{"compound": "CdIn4As4S", "space_group": "R3m", "method": "r2SCAN meta-GGA", "softest optical mode frequency at q = 0 (negative if unstable) [1/cm]": 30.31, "average lattice thermal conductivity at room temperature [W/mK]": 13.94, "lattice thermal conductivity perpendicular to the c axis at room temperature [W/mK]": 15.02, "directionally averaged lattice thermal conductivity at room temperature without isotope scattering [W/mK]": 14.07}
{"compound": "Cu3AsS4", "space_group": "P-43m", "system": "+2.4% biaxial strain in the (001) plane, other dimensions held", "method": "HSE06 hybrid DFT", "softest optical mode frequency at q = 0 (negative if unstable) [1/cm]": 64.42}
{"compound": "CdGeO3 (cadmium metagermanate)", "space_group": "R-3c, rhombohedral", "system": "at 20 GPa", "method": "DFT (PBEsol)", "softest optical mode frequency at q = 0 (negative if unstable) [1/cm]": 96.38, "average high-frequency dielectric constant": 4.706, "mean long-wavelength refractive index": 2.169}
{"compound": "CuAuBa2", "space_group": "R3m, rhombohedral", "system": "ε_[1-100] = +1.2%, uniaxial", "method": "PET-OMAD-S (machine-learned potential)", "softest optical mode frequency at q = 0 (negative if unstable) [1/cm]": 76.93}
{"compound": "In2GaZnAu4Ba2", "space_group": "C222, orthorhombic", "method": "MACE-MPA-0 (machine-learned potential)", "softest optical mode frequency at q = 0 (negative if unstable) [1/cm]": 25.18}
{"compound": "Ir2Sc3Hf", "space_group": "Fmm2, orthorhombic", "method": "r2SCAN meta-GGA", "softest optical mode frequency at q = 0 (negative if unstable) [1/cm]": 99.39}
{"compound": "Al4InSb5", "space_group": "I-4m2, tetragonal", "method": "MACE-MPA-0 (machine-learned potential)", "softest optical mode frequency at q = 0 (negative if unstable) [1/cm]": 43.00}
{"compound": "cubic titanium disulfide", "space_group": "Fd-3m, cubic", "method": "HSEsol", "softest optical mode frequency at q = 0 (negative if unstable) [1/cm]": -79.61}
{"compound": "PbSi2CGe2", "space_group": "P3m1, trigonal", "system": "biaxially strained by +3% in the (11-20) plane, cell otherwise fixed", "method": "DFT (PBEsol)", "softest optical mode frequency at q = 0 (negative if unstable) [1/cm]": 57.89}
{"compound": "Pd3PtSr2", "space_group": "R-3m, rhombohedral", "method": "DFT (PBEsol)", "softest optical mode frequency at q = 0 (negative if unstable) [1/cm]": 83.05}
{"compound": "InAlSi2", "space_group": "P4/mmm", "method": "HSE06 hybrid DFT", "remark": "doubtful: it relaxed to a cell whose proportions differ from the given one's by over 8%", "softest optical mode frequency at q = 0 (negative if unstable) [1/cm]": 44.50}
{"compound": "MgCdO2", "space_group": "R-3m", "method": "PBEsol+D3(BJ)", "softest optical mode frequency at q = 0 (negative if unstable) [1/cm]": 165.1, "average high-frequency dielectric constant": 4.637, "mean long-wavelength refractive index": 2.153, "ne − no": 0.049}
{"compound": "chalcopyrite silver aluminum sulfide", "system": "ε_biax = +2.4% in the (110) plane", "method": "r2SCAN meta-GGA", "softest optical mode frequency at q = 0 (negative if unstable) [1/cm]": 36.89}
{"compound": "Rb3OI", "space_group": "Pm-3m, cubic", "method": "PET-MAD-S 1.6 (machine-learned potential)", "softest optical mode frequency at q = 0 (negative if unstable) [1/cm]": 37.65}
{"compound": "Ni2Co", "space_group": "I4/mmm, tetragonal", "system": "biaxially strained by +1% in the (001) plane, cell otherwise fixed", "method": "EAM (force field)", "softest optical mode frequency at q = 0 (negative if unstable) [1/cm]": 152.0}
{"compound": "rutile tin dioxide", "space_group": "P42/mnm, tetragonal", "system": "ε_[100] = -1.2%, uniaxial", "observed": "unstrained SnO2 (P42/mnm): thermal conductivity 30.4 W/(m K) (328 K), thermal conductivity 98 W/(m K) (along c, 300 K); unstrained SnO2 (rutile, P42/mnm): thermal conductivity 55 W/(m K) (in the basal plane)", "method": "DFT (PBEsol)", "softest optical mode frequency at q = 0 (negative if unstable) [1/cm]": 104.0, "average lattice thermal conductivity at room temperature [W/mK]": 36.04, "lattice thermal conductivity perpendicular to the c axis at room temperature [W/mK]": 30.73, "c-axis component of the lattice thermal conductivity tensor at room temperature [W/mK]": 46.67, "directionally averaged lattice thermal conductivity at room temperature without isotope scattering [W/mK]": 37.84}